Calculations on C12H17ClN2OS (P-1) with hybrid DFT (HSE06) yield a computed energy band gap of 4.47 eV.
With HISS, we obtain for Ca2Sr2Si3GeN4 (Pm) a computed energy band gap of 0.00 eV.
Calculations on NiFe2V3P6O24 (P1) with hybrid DFT (HSE06) yield a computed energy band gap of 1.33 eV.
With DFT (r2SCAN), we obtain for Ca2UO5 (P21/c) a computed energy band gap of 2.37 eV.
Calculations on MgAu2Zn intermetallic (I-4m2) with DFT (r2SCAN) yield a computed energy band gap of 0.00 eV.
Calculations on SnCdP2 chalcopyrite with hybrid DFT (HSE06) yield a computed energy band gap of 1.17 eV. In experiments on it, the band gap is 1.17 eV.
Calculations on Cs2In2(Te4O10)(TeO3)2 (P-1) (on the r2SCAN structure) with r²SCANh yield a computed energy band gap of 4.27 eV.
With hybrid DFT (HSE06), we obtain for potassium indium bromide (K5InBr6) (C2/m) a computed energy band gap of 4.30 eV.
Calculations on potassium magnesium bismuth bromide (KMgBiBr6) (P312) with r²SCAN0 yield a computed energy band gap of 5.29 eV.
Calculations on Ru2FeAl (Fm-3m) (-0.8% biaxial strain in the (110) plane) with hybrid DFT (HSE06) (remark: not the ground state) yield a computed energy band gap of 0.00 eV.
Calculations on BaCaBi intermetallic (P4/nmm) with hybrid DFT (HSE06) yield a computed energy band gap of 0.00 eV.
With r²SCAN+SOC, we obtain for the (100) facet of InSnBi intermetallic (I4mm) (3.6 Å film) a computed energy band gap of 0.00 eV.
Calculations on GdB3F12 (P6_3/m) with hybrid DFT (HSE06) yield a computed energy band gap of 8.94 eV.
With hybrid DFT (HSE06), we obtain for the (001) surface of ScGa2AlO6 (C2/c) (5.2 Å film) a computed energy band gap of 4.40 eV.
With r²SCANh, we obtain for hafnium molybdenum nitride (Hf3MoN6) (Ia-3) a computed energy band gap of 1.45 eV.
Calculations on magnesium niobium oxide (MgNb2O6) (Pbcn) with DFT (r2SCAN) yield a computed energy band gap of 4.11 eV. Experimentally, it has an optical gap of 4.2 eV (single crystal, 15 K, optical absorption edge).